First-principles data

LiPr₂RhO₆ (No. 14) by r²SCAN → nearest-neighbour bond length d(Rh–O) 1.93 Å, nearest-neighbour bond length d(Li–O) 2.03 Å, nearest-neighbour bond length d(Pr–O) 2.39 Å
BaNi₃Au₂ (No. 191) by r²SCAN → Vzz at the Ba nucleus 12.9 ×10²¹ V/m², Ba-site field-gradient asymmetry parameter 0.00, magnitude of CQ(Ba) 73.7 MHz, position of the highest-frequency peak in the barium NQR spectrum 36.8 MHz
a-In₂₀.₈Sn₉.₃Zn₅.₄Si₃.₁O₆₁.₄ by r2SCAN+rVV10 (remark: a learned potential made the glass; this method failed its lab check; its conductivities tend to be low) → diffuson thermal conductivity (Allen-Feldman) at 300 K 0.732 W/m·K, Dth at 300 K 0.297 mm²/s
Zr₂VGa₂ (No. 127) by r²SCAN → ρλ figure of merit along the worst transport axis 80.1 ×10⁻¹⁶ Ω m²
Fe₂Pt₈Au (No. 12) by r²SCAN → DOS at EF with SOC 0.70 per eV per atom
La₄MnSi₃O₁₃ (No. 173), at T = 600 K by r2SCAN+U → phonon frequency below which 50% of the heat is carried 53 cm⁻¹, phonon frequency below which 90% of the heat is carried 298 cm⁻¹
ZnIrTeO6 (P-31c) by r²SCAN → single-crystal elastic constant C11 315 GPa, single-crystal elastic constant C12 141 GPa, single-crystal elastic constant C13 86.1 GPa, single-crystal elastic constant C33 160 GPa, single-crystal elastic constant C44 47.0 GPa, single-crystal elastic constant C15 -22.0 GPa
K5ThF9 (Cmc21) by HSE06 → calculated E_gap 8.20 eV
stannous sulfide (No. 160) by r2SCAN+rVV10 → calculated smallest direct gap including spin–orbit coupling (SOC) 0.11 eV [experiment: SnS (orthorhombic, Pnma): smallest direct gap 1.3 eV (bulk)]
Cs3CdCl5 (I4/mcm), holes by r2SCAN with spin–orbit coupling (remark: The holes are so heavy that they may hop rather than move in bands, which the calculation assumes) → absolute Seebeck coefficient S(T = 300 K) at doping level N = 1e+18 cm⁻³ 762 μV K⁻¹, absolute Seebeck coefficient S(T = 300 K) at doping level N = 1e+19 cm⁻³ 564 μV K⁻¹, absolute Seebeck coefficient S(T = 300 K) at doping level N = 1e+20 cm⁻³ 365 μV K⁻¹, absolute Seebeck coefficient S(T = 300 K) at doping level N = 1e+21 cm⁻³ 159 μV K⁻¹
β-magnesium silver antimonide by r²SCAN → shear modulus G 17.8 GPa, modulus of elasticity in tension 48.8 GPa, Poisson's ratio 0.37, ρ 6.33 g/cm^3, bulk modulus B 61.4 GPa, elastic anisotropy (universal index) 2.4 [experiment: MgAgSb (I-4c2): Young's modulus 55 GPa (polycrystal, nanostructure, indentation)]
ordered PtI₁.₂₅Br₀.₇₅ (No. 1) by PBEsol → bulk elastic modulus 11 GPa
VPt₂Au (No. 123) by r²SCAN (remark: metallic, and in good metals electrons carry most of the heat) → B/G 3.08, longitudinal wave velocity 4.04 km s⁻¹, transverse speed of sound 1.92 km s⁻¹, mean acoustic wave velocity 2.16 km s⁻¹, Debye temperature 259 K, glass limit of κ_lat 0.71 W/m·K
Pd₃Pt₄Sn (No. 51) by r²SCAN → interband ε2 at 0.5 eV 109, interband ε2 at 0.75 eV 66, interband ε2 at 1 eV 49, interband ε2 at 1.25 eV 38, interband ε2 at 1.5 eV 29, interband ε2 at 2 eV 19
SrNd2Al2O7 (I4/mmm) by HSE06 (remark: 4f levels left out) → calculated E_gap 4.73 eV
3R-molybdenum(IV) sulfide (No. 160), at 1 gigapascals by rev-vdW-DF2 → cell length a 3.163 Å, c lattice constant 18.13 Å, ρ 5.077 g/cm^3, average nearest-neighbour interatomic distance 2.406 Å, shortest Mo nearest-neighbour distance 2.406 Å, longest Mo–neighbour distance in the first coordination sphere 2.407 Å [experiment: MoS2 (3R, R3m) at ambient pressure: density 5.0098 g/cm³ (single crystal); MoS2 (molybdenite-3R, R3m) at ambient pressure: a = 3.16, c = 18.45 Å]
Ag3Zn4In (Pmma) by r²SCAN → L* (CIELAB colour) 91, CIELAB a* 0.00, color parameter b* -1, chroma C* 1
K₂Sc₂P₂O (No. 139) by r2SCAN shifted to the HSE06 gap → long-wavelength limit of the optical refractive index n∞ 2.81, high-frequency relative permittivity 7.90, real refractive index (589 nm) 3.12, long-wavelength Δn 0.287, double refraction for 589 nm light 1.036, direct-transition absorption onset at α = 1 × 10⁴ cm⁻¹ 0.94 eV
Ca₃NiCu₂Al₆ (No. 166) by r²SCAN → DOS at EF 0.33 per eV per atom
SrNi₂S₄ (No. 11), electrons in the conduction band by r2SCAN with spin–orbit coupling (remark: The undoped crystal's own electrons and holes change the coefficient by 10 μV/K or more up to 10¹⁸ per cm³ at 600 K and up to 10¹⁹ at 900 K, and the second set's often at heavier doping and lower temperature too. Those values hang on the gap, and on giving electrons and holes the same relaxation time. r2SCAN usually makes a gap too narrow) → maximum power factor divided by relaxation time at 300 K 5.1 ×10¹⁰ W/(m K² s), maximum power factor divided by relaxation time at 600 K 13 ×10¹⁰ W/(m K² s), maximum power factor divided by relaxation time at 900 K 20 ×10¹⁰ W/(m K² s)
tantalum(IV) telluride, Nb replacing Ta in a sheet, 1 out of 12 by r2SCAN+D3(BJ)-ATM (remark: doubtful: the cells may differ in a second way, such as a distortion that only some of them made, so their differences needn't come from the stated change) → substitutional energy -0.66 eV
KAl₂Br₇ (No. 14) by r2SCAN+rVV10 → average phonon frequency of the K atoms 88 cm⁻¹, average phonon frequency of the Al atoms 339 cm⁻¹, average phonon frequency of the Br atoms 99 cm⁻¹
La₄Sb₂PSe (No. 10) by r2SCAN+rVV10 → interband ε2 at 0.5 eV 1.2, interband ε2 at 0.75 eV 0.48, interband ε2 at 1 eV 0.73, interband ε2 at 1.25 eV 2.4, interband ε2 at 1.5 eV 5.4, interband ε2 at 2 eV 7.2
LiCuSb (No. 156), spin-unpolarized by r²SCAN → volume 17.9 Å³/atom